The first ionization energy of Cf is 6.28 eV.

Uranium (U) has a first ionization energy of 6.19 eV.

For Bk, the first ionization energy is 6.20 eV.

The first ionization energy of the ruthenium (Ru) atom is 7.36 eV.